formula, symmetry, system, method, volume [Å³ per atom], measured
CsGa6, Pm-3m, -, SevenNet-l3i5 (machine-learned potential), 35, -
YMoON2, P1, -, r²SCAN, 12, -
B2 TiNi, "Pm3̄m, No. 221", -, r²SCAN, 13, TiNi (P21/m): volume 13.64 Å³/atom (diffraction)
BeAl2TeSe3, P1, -, r²SCAN, 24, -
Hg7Se2Te5, R3m, -, Stillinger-Weber (force field), 32, -
Sn₂WO₄, "Pnc2, No. 30", -, r2SCAN+rVV10, 16, -
GaAl₅P₄As₂, "Cm, No. 8", "(001) biaxial strain, ε = -1%", PET-OMAD-S+D3(BJ) (machine-learned potential), 20, -
Hg6As2BrCl2, P-1, -, r2SCAN+rVV10, 27, -
SrPd₃Zn₂, "P6/mmm, No. 191", -, r²SCAN, 18, -
HfZrIn, "P6₃/mmc, No. 194", -, BEEF-vdW, 22, -
Y₄CuIn₃, "P4/mmm, No. 123", -, r²SCAN, 25, -
ScCoTiSi₂, "C2/m, No. 12", -, GGA-PBEsol, 15, -